Crystal; Symmetry; Case; Method; Remark; Result; lab value
Ti3Fe2Sn3; P-62m; -; r2SCAN; -; "Vzz(Sn) -11.8 ×10²¹ V/m²; Sn quadrupolar asymmetry parameter ηQ 0.65"; -
V2CrPtN; P4/mmm; -; r2SCAN; -; "σ_abs/V for a small spherical nanoparticle in water at λ = 400–700 nm 13 μm²/μm³; σ_abs/V for a small spherical nanoparticle in water at λ = 700–1350 nm 4.2 μm²/μm³"; -
La3MnAlS7; P6_3; -; r2SCAN; -; E_f -2.1 eV atom⁻¹; -
Na3VBr6; C2; -; r2SCAN+U+rVV10; -; "electron density-of-states effective mass 3.5 m_0; effective DOS Nc (T = 300 K) 1.7e+20 cm⁻³; E(next same-spin CB) − E(lowest CB) 1.24 eV; separation between the spin-up and spin-down conduction band minima 1.28 eV; hole effective mass mh* 4.4 m_0; m*_DOS,h 3.2 m_0"; -
Ca2InPN4; Pmn21; (110) surface; r2SCAN; -; surface ionization energy 2.8 eV; -
Na2LiZnCl5; Cmc2_1; -; r2SCAN; -; "Zn 3d orbital occupancy per atom 10; zinc 3d band centre (filled states only, valence band top at zero) -5.18 eV; Cl 3p orbital occupancy per atom 5.7; chlorine 3p band centre (filled states only, valence band top at zero) -1.27 eV"; -
C16H13BrO; P-1; -; r2SCAN+rVV10; -; volume 10 Å^3/atom; -
Fe2Pd6Ga; C2/m; -; r2SCAN; -; g(EF) 0.47 per eV per atom; -
RhPt2Al2; P-3m1; -; HSE06; -; E_f -1.1 eV atom⁻¹; -
EuSbF8; P2_1/m; -; r2SCAN; -; magnetization 0.49 T; -
KTlTe5; Cm; Te_i (q = 0), supercell size: 28 atoms; PBEsol; doubtful; density of states within about 0.4 eV of the Fermi energy 0.272 states/eV per atom; -
Zr3NiC; Cmcm; -; isotropic Eliashberg theory in r2SCAN; -; r2SCAN-based isotropic Migdal–Eliashberg critical temperature corrected for spin-orbit interaction where applicable 0.0 K; -
rocksalt aluminium nitride; -; (110) biaxial strain, ε = -2%; r2SCAN; without LO-TO splitting; highest optical phonon frequency at Γ 559 cm⁻¹; AlN (F-43m): highest zone-centre phonon 646 cm⁻¹ (film, infrared spectroscopic ellipsometry)
CsKH2Br4; I422; -; r2SCAN; -; frequency of the lowest Γ-point optical mode (negative values denote imaginary frequencies) 24.40 cm⁻¹; -
Ba5(AsO4)3S; P2_1/m; -; r2SCAN shifted to the HSE06 gap; -; "long-wavelength limit of the optical refractive index n∞ 1.82; high-frequency dielectric constant ε∞ 3.31; n at 589 nm 1.84; optical anisotropy Δn in the long-wavelength limit 0.056; birefringence at 589 nm 0.169; direct absorption onset at α = 1 μm⁻¹ 1.70 eV"; -
BaCdSbF; P4/nmm; (100) facet, BaCdSbF termination above BaCdSbF, from the bulk band edges; HSE06; -; surface EA 2.7 eV; -